DFT results

Task: estimate the r²SCAN+rVV10 result for C16H10BrF3N2O (space group P-1, triclinic).
Answer: electron effective mass m* 16.00 mₑ

Task: estimate the HSE06 hybrid DFT result for CuMg2 (space group Fddd, orthorhombic).
Answer: mean atomic volume 18 Å³/atom
Experimentally, CuMg2 (Fddd) has a volume of 18.22 Å³/atom (diffraction).

Task: estimate the r2SCAN meta-GGA result for Rh5CuIn4 (space group P4/mmm).
Answer: avg. Bader charge (Rh) -0.60 e, avg. Bader charge (Cu) 0.17 e and avg. Bader charge (In) 0.70 e

Q: What does r2SCAN meta-GGA give for LaPt4Sn (space group F-43m, cubic)?
A: The mass per unit volume is 15 g/cm3.

Task: estimate the r2SCAN meta-GGA result for F6PdRaSr (space group Aea2, orthorhombic).
Answer: electron effective mass me* along the b direction 18 mₑ and electron effective mass along a 18 mₑ

Q: What does r²SCAN+rVV10 give for Cl4Cs2F2Tc (space group C2/m, monoclinic)?
A: The convex hull distance ΔE_hull is 46 meV per atom, the cohesive energy is 3.82 eV atom⁻¹ and the mass per unit volume is 3.87 g/cm3.

Task: estimate the MACE-MPA-0 (machine-learned potential) result for La2O2Sn (space group I4/mmm, tetragonal).
Answer: mean atomic volume 24 Å³/atom

Q: What does HSE06 with spin–orbit coupling give for hole transport in La2Na2O10Ti3 (space group I4/mmm, tetragonal)?
A: The largest ratio of power factor to scattering time at 300 K is 26 ×10¹⁰ W/(m K² s), the largest ratio of power factor to scattering time at 600 K is 45 ×10¹⁰ W/(m K² s) and the largest ratio of power factor to scattering time at 900 K is 52 ×10¹⁰ W/(m K² s).